| Compound | Space group | System | Functional | Remark | Result | observed |
|---|---|---|---|---|---|---|
| orthorhombic IrNi<sub>3</sub>Hf<sub>4</sub> | Pmm2 | - | r2SCAN meta-GGA | - | unscreened Drude plasma frequency ħω_p 3.46 eV; minimum principal-axis bare plasma energy ħω_p,min 3.28 eV; energy of the lowest-lying plasmon 16.67 eV; localised surface plasmon Q factor (−ε<sub>1</sub>/ε<sub>2</sub>) for 633 nm light 0.14; fraction of incident sunlight absorbed by an opaque specimen 41 %; visible light transmittance of a 10 nm film 25 % | - |
| orthorhombic Zn<sub>3</sub>Rh<sub>2</sub>Y | Cmcm | - | r2SCAN meta-GGA | - | calculated E<sub>gap</sub> 0.00 eV | - |
| tetragonal FeVNb | P4/mmm | 1 + 1 superlattice | DFT-LDA | - | magnetic moment per atom 0.15 Bohr magnetons per atom | - |
| orthorhombic barium magnesium fluoride (BaMgF<sub>4</sub>) | Cmc2<sub>1</sub> | Fe<sub>Mg</sub> defect | r²SCAN with HSE06 band edges | - | emission linewidth at 300 K for hole capture by the 0 charge state 0.83 eV | - |
| orthorhombic Ti<sub>2</sub>HfN<sub>4</sub> | Cmcm | hole transport | r²SCAN+SOC | The undoped crystal's own electrons and holes change the coefficient by 10 μV/K or more up to 10²¹ per cm³ at 300 K, up to 10²¹ at 600 K and up to 10²¹ at 900 K, and the second set's often at heavier doping and lower temperature too. Those values hang on the overlap, and on giving electrons and holes the same relaxation time. r2SCAN can close a real gap. HSE06 gives these bands no gap | Seebeck coefficient S at T = 900 K and doping concentration 1e+18 cm⁻³ 3 μV K⁻¹; Seebeck coefficient S at T = 900 K and doping concentration 1e+19 cm⁻³ 3 μV K⁻¹; Seebeck coefficient S at T = 900 K and doping concentration 1e+20 cm⁻³ 8 μV K⁻¹; Seebeck coefficient S at T = 900 K and doping concentration 1e+21 cm⁻³ 47 μV K⁻¹ | - |
| MgBeSn2As4 | I-4 | Be vacancy | r²SCAN+rVV10 with HSE06 band edges | - | unpaired electron count at charge +1 1; unpaired electron count at charge 0 0.00; unpaired electron count at charge -2 0.00 | - |
| tetragonal GaRh<sub>2</sub>CaSi | I4mm | - | DFT-LDA | - | DOS near E<sub>F</sub> (about ±0.2 eV) 0.407 states/eV per atom | - |
| hexagonal AuSrP | P6<sub>3</sub>/mmc | - | r2SCAN meta-GGA | - | shear modulus 42 GPa; elastic modulus 105 GPa | - |
| trigonal PdCsO<sub>6</sub>I | P312 | - | r2SCAN meta-GGA | - | lowest q = 0 optical phonon frequency ν<sub>opt</sub> (minus sign if imaginary) 52.29 cm^-1 | - |
| MgTe | F-43m | -3% biaxial strain in the (111) plane | LMBJ | - | calculated direct band gap 3.412 eV | unstrained MgTe (F-43m): band gap = 3.5 eV (quoted in the Experimental column of Table 1) |
| orthorhombic Si<sub>3</sub>Se | Cmcm | - | r²SCANh | - | V/N 22.6 Å³ per atom | - |
| rhombohedral Mg<sub>2</sub>Cu<sub>3</sub>SbO<sub>6</sub> | R-3c | V<sub>Cu</sub><sup>0</sup> defect, Cu-rich | r2SCAN meta-GGA | - | E<sub>f</sub> 1.12 eV | - |
| tetragonal IrRh | P4/mmm | - | r2SCAN meta-GGA | - | DOS at E<sub>F</sub> 1.06 per eV per atom | - |
| rhombohedral Zr<sub>3</sub>PtS<sub>6</sub>Se<sub>2</sub> | R-3m | +0.8% uniaxial strain along [0001] | GFN1-xTB (tight binding) | - | V/N 22.7 Å³ per atom | - |
| β-Si3N4 | P63/m | Hf on Si's site next to Si on N's site | HSE06 hybrid DFT | Hf_Si–Si_N(+4) may not be converged | association energy (p-type limit, E<sub>F</sub> = E<sub>v</sub>, positive = bound) 3.46 eV | - |
| LaGa4 | I4/mmm | - | r2SCAN meta-GGA | - | product of resistivity and electron mean free path along the least favourable axis 40.0 ×10⁻¹⁶ Ω m² | - |
| kutnahorite (MnCaC<sub>2</sub>O<sub>6</sub>) | - | - | PBEsol+SOC | - | largest on-site spin moment 4.490 μB; maximum on-site orbital magnetic moment (absolute value) 0.000 μB | - |
| SrTbAuTe3 | Cmcm | - | r²SCAN+rVV10 | - | occupied Te 5p band centre relative to the VBM -2.78 eV | - |
| monoclinic Al<sub>2</sub>GaP<sub>3</sub> | Cc | at 300 K | r2SCAN meta-GGA | - | median free path ℓ of the phonons that carry heat 370 nm; median group velocity of heat-carrying phonons 3.9 km s⁻¹; κ-weighted median phonon relaxation time 89 ps | - |
| amorphous Hf0.9Ti0.1O2 on SiGe3 | - | - | r²SCAN with hybrid band edges | a learned potential made the glass; this method failed its lab check | conduction band discontinuity ΔE<sub>c</sub> (positive if higher in the insulator) 2.162 eV; valence band discontinuity ΔE<sub>v</sub> (positive if higher in the semiconductor) 2.843 eV | - |
| triclinic C<sub>8</sub>H<sub>6</sub>BrIN<sub>2</sub>O<sub>3</sub> | P-1 | - | r²SCAN+rVV10 | - | formation energy from the elements -0.12 eV/atom | - |
| In3Ga12Sn | P4/mmm | - | r2SCAN meta-GGA | - | product of resistivity and electron mean free path along the least favourable axis 13.1 ×10⁻¹⁶ Ω m² | - |
| monoclinic Mn<sub>2</sub>TlSbCl<sub>8</sub> | C2/m | - | HSE06 hybrid DFT | - | calculated direct band gap 3.21 eV; calculated E<sub>g</sub>^SOC 3.10 eV | - |
| tetragonal CuNbHf | P4/nmm | - | r2SCAN meta-GGA | - | V<sub>zz</sub> at the Hf nucleus 4.89 ×10²¹ V/m²; quadrupole asymmetry parameter for hafnium 0.00; absolute value of eQV_zz/h at the hafnium nucleus 399 MHz; Hf NQR frequency ν<sub>NQR</sub> (highest line) 85.4 MHz; V<sub>zz</sub> at the Nb nucleus 5.05 ×10²¹ V/m²; quadrupole asymmetry parameter for niobium 0.00 | - |